First-principles data

crystal & symmetry & case & theory & remark & result & experiment \\
\hline
amorphous (SnO$_{2}$)$_{0.64}$(ZrO$_{2}$)$_{0.3}$(ZnO)$_{0.06}$ & - & - & r2SCAN+rVV10 & a learned potential made the glass & S$_{vib}$ at T = 300 K 2.33 k_B per atom; energy of zero-point motion 68.2 meV per atom & - \\
Na$_{2}$Cu$_{2}$ZrSe$_{4}$ & C2/m, #12 & - & r²SCAN & - & energy above the convex hull 9 meV per atom; cohesive energy per atom 3.95 eV atom⁻¹; N(E$_{F}$) 0.05 per eV per atom; bare linear specific-heat coefficient γ$_{b}$ 1.08 mJ/(mol K²); density ρ 5.11 g/cc & - \\
Nb2VZn & P4/mmm & - & r²SCAN & - & energy above the convex hull 92 meV per atom; cohesive energy per atom 4.78 eV atom⁻¹; N(E$_{F}$) 0.85 per eV per atom; bare linear specific-heat coefficient γ$_{b}$ 8.04 mJ/(mol K²); density ρ 7.92 g/cc & - \\
Ba$_{2}$Pd$_{3}$In & R$\bar{3}$m, #166 & - & r²SCAN & - & energy above the convex hull 75 meV per atom; cohesive energy per atom 3.72 eV atom⁻¹; N(E$_{F}$) 0.64 per eV per atom; bare linear specific-heat coefficient γ$_{b}$ 9.00 mJ/(mol K²); density ρ 8.28 g/cc & - \\
Ca$_{4}$Rh$_{2}$Zn$_{3}$ & C2/m, #12 & (100)-oriented surface, d$_{slab}$ = 14.5 Å & PBEsol+DMFT & - & γ 11.313 mJ/(mol K²) & - \\
BaNb$_{2}$O$_{4}$ & Pbcm, #57 & - & r2SCAN, harmonic & - & upper edge divided by lower edge of the lowest-frequency gap in the r2SCAN phonon spectrum (set to 1 without a gap) 1.11; r2SCAN ZPE 65.5 meV per atom; vibrational contribution to the entropy at 298 K using the r²SCAN functional 131.6 J/(mol K) & - \\
MoRu$_{3}$Co$_{2}$ & P$\bar{6}$m2, #187 & - & PBEsol+DMFT & - & γ 39.624 mJ/(mol K²) & - \\
YScMgGa & F$\bar{4}$3m, #216 & - & r²SCAN & - & energy above the convex hull 88 meV per atom; cohesive energy per atom 3.54 eV atom⁻¹; N(E$_{F}$) 0.62 per eV per atom; bare linear specific-heat coefficient γ$_{b}$ 5.88 mJ/(mol K²); density ρ 4.25 g/cc & - \\
BaAgAu4 & F-43m & - & r²SCAN & - & energy above the convex hull 82 meV per atom; cohesive energy per atom 3.48 eV atom⁻¹; N(E$_{F}$) 0.47 per eV per atom; bare linear specific-heat coefficient γ$_{b}$ 6.60 mJ/(mol K²); density ρ 13.22 g/cc; SOC-corrected formation energy -0.387 eV atom⁻¹ & - \\
TaCoSi & Pnma, #62 & - & PBEsol+DMFT at 600 K with a fixed double counting & - & magnetic-ion contribution to the states at the poorer edge of the DMFT gap (0 if there is no gap or a wide band sets it) 0.00 %; electronic heat capacity coefficient by DMFT 1.95 mJ/(mol K²) & - \\
LaThCo$_{4}$B$_{4}$ & F222, #22 & - & r2SCAN+DMFT at 600 K with a fixed double counting & - & magnetic-ion contribution to the states at the poorer edge of the DMFT gap (0 if there is no gap or a wide band sets it) 0.00 %; electronic heat capacity coefficient by DMFT 11 mJ/(mol K²) & - \\
ScRh$_{4}$Al$_{3}$ & P4/mmm, #123 & - & r²SCAN & - & energy above the convex hull 0.0 meV per atom; cohesive energy per atom 5.73 eV atom⁻¹; N(E$_{F}$) 0.23 per eV per atom; bare linear specific-heat coefficient γ$_{b}$ 4.32 mJ/(mol K²); density ρ 7.98 g/cc & - \\
PdSn co-doped with Fe (2 of 12 Pd sites) and Bi (6 of 12 Sn sites) & - & - & r²SCAN & it fails the test of stability & volume change relative to the constituent elements -8.77 %; energy of formation ΔE$_{f}$ -0.312 eV/atom; energy relative to competing phases 0.078 eV/atom & - \\
Ca2Mg5Au3 & Cmc21 & - & r²SCAN & - & energy above the convex hull 34 meV per atom; cohesive energy per atom 2.85 eV atom⁻¹; N(E$_{F}$) 0.45 per eV per atom; bare linear specific-heat coefficient γ$_{b}$ 10.7 mJ/(mol K²); density ρ 5.85 g/cc; SOC-corrected formation energy -0.567 eV atom⁻¹ & - \\
amorphous Al65P24B11 oxide & - & - & r2SCAN+rVV10 & a learned potential made the glass & S$_{vib}$ at T = 300 K 1.65 k_B per atom; energy of zero-point motion 101 meV per atom & - \\
amorphous Si$_{0.66}$Ca$_{0.21}$Y$_{0.13}$O$_{1.07}$N$_{0.437}$ & - & - & r2SCAN+rVV10 & a learned potential made the glass & S$_{vib}$ at T = 300 K 1.84 k_B per atom; energy of zero-point motion 92.9 meV per atom & - \\
SrYZn2 & P4/mmm & - & r²SCAN & - & energy above the convex hull 113 meV per atom; cohesive energy per atom 2.44 eV atom⁻¹; N(E$_{F}$) 0.56 per eV per atom; bare linear specific-heat coefficient γ$_{b}$ 5.24 mJ/(mol K²); density ρ 5.04 g/cc & - \\
CrRh4 & I4/m & - & PBEsol+DMFT & - & γ 22.325 mJ/(mol K²) & - \\
BaFe2O4 & Cmc21 & - & r2SCAN+U & - & V(300 K) 15.77 Å³/atom; density at 300 K 4.71 g/cc; B$_{static}$ 72 GPa; 0 K bulk modulus 70 GPa; 300 K bulk modulus 69 GPa; isobaric heat capacity at 300 K 140.0 J/(mol K) & volume = 15.40 Å³/atom (diffraction), density = 4.806 g/cm³ (orthorhombic, X-ray density, XRD Rietveld refinement) \\
CoRh$_{4}$Pt$_{5}$ & Pmmm, #47 & - & r²SCAN & - & energy above the convex hull 27 meV per atom; cohesive energy per atom 5.53 eV atom⁻¹; N(E$_{F}$) 1.38 per eV per atom; bare linear specific-heat coefficient γ$_{b}$ 32.5 mJ/(mol K²); density ρ 16.73 g/cc; SOC-corrected formation energy -0.046 eV atom⁻¹ & - \\
Sr$_{2}$IrPt$_{3}$Si$_{4}$ & P$\bar{4}$m2, #115 & - & r²SCAN & - & energy above the convex hull 30 meV per atom; cohesive energy per atom 5.61 eV atom⁻¹; N(E$_{F}$) 0.35 per eV per atom; bare linear specific-heat coefficient γ$_{b}$ 8.2 mJ/(mol K²); density ρ 9.84 g/cc; SOC-corrected formation energy -0.951 eV atom⁻¹ & - \\
ScNiSn & Pnma, #62 & - & r²SCAN & - & phonon contribution to the entropy (T = 50 K) 10.8 J/(mol K); phonon contribution to the entropy (T = 100 K) 35.1 J/(mol K); phonon contribution to the entropy (T = 200 K) 75.9 J/(mol K); phonon contribution to the entropy (T = 298 K) 103.2 J/(mol K); phonon contribution to the entropy (T = 600 K) 153.9 J/(mol K); phonon contribution to the entropy (T = 1000 K) 192.0 J/(mol K) & - \\
Co2NiSi & P4/mmm & - & r²SCAN & - & energy above the convex hull 56 meV per atom; cohesive energy per atom 4.96 eV atom⁻¹; N(E$_{F}$) 0.35 per eV per atom; bare linear specific-heat coefficient γ$_{b}$ 3.36 mJ/(mol K²); density ρ 7.95 g/cc & - \\
TaRuSi & P21/m & (010) surface, 5.6 Å film & PBEsol+DMFT & - & γ 6.960 mJ/(mol K²) & - \\
Sc$_{3}$MgGa$_{2}$ & P4/mmm, #123 & - & r²SCAN & - & energy above the convex hull 84 meV per atom; cohesive energy per atom 3.70 eV atom⁻¹; N(E$_{F}$) 0.56 per eV per atom; bare linear specific-heat coefficient γ$_{b}$ 7.86 mJ/(mol K²); density ρ 4.14 g/cc & - \\
Sr$_{2}$InTaO$_{6}$ & P2$_{1}$/c, #14 & - & r²SCAN & - & phonon contribution to the entropy (T = 50 K) 17 J/(mol K); phonon contribution to the entropy (T = 100 K) 65 J/(mol K); phonon contribution to the entropy (T = 200 K) 159 J/(mol K); phonon contribution to the entropy (T = 298 K) 234 J/(mol K); phonon contribution to the entropy (T = 600 K) 389 J/(mol K); phonon contribution to the entropy (T = 1000 K) 512 J/(mol K) & - \\
NiPt3Ge2 & Pmc21 & - & PBEsol+DMFT & - & γ 4.788 mJ/(mol K²) & - \\
ordered Hf$_{0.5}$Zr$_{0.5}$Mo & Fm$\bar{3}$m, #225 & - & PBEsol+DMFT & - & γ 10.094 mJ/(mol K²) & - \\
Sc3AlN & Pm-3m & - & r2SCAN, harmonic & - & upper edge divided by lower edge of the lowest-frequency gap in the r2SCAN phonon spectrum (set to 1 without a gap) 1.24; r2SCAN ZPE 51.8 meV per atom; vibrational contribution to the entropy at 298 K using the r²SCAN functional 109.5 J/(mol K) & - \\
ScRuB$_{4}$ & Pbam, #55 & - & r²SCAN & - & energy above the convex hull 25 meV per atom; cohesive energy per atom 6.53 eV atom⁻¹; N(E$_{F}$) 0.16 per eV per atom; bare linear specific-heat coefficient γ$_{b}$ 2.22 mJ/(mol K²); density ρ 5.57 g/cc & - \\
UNi$_{4}$P$_{2}$ & P4$_{2}$/mnm, #136 & - & r2SCAN, harmonic, at constant volume & - & harmonic heat capacity C$_{V}$ at 298 K (r2SCAN) 159.6 J/(mol K) & - \\
amorphous Mo77Co23 & - & - & r²SCAN & a learned potential made the glass; some cells are partly ordered & S$_{vib}$ at T = 300 K 3.99 k_B per atom; energy of zero-point motion 31.3 meV per atom & - \\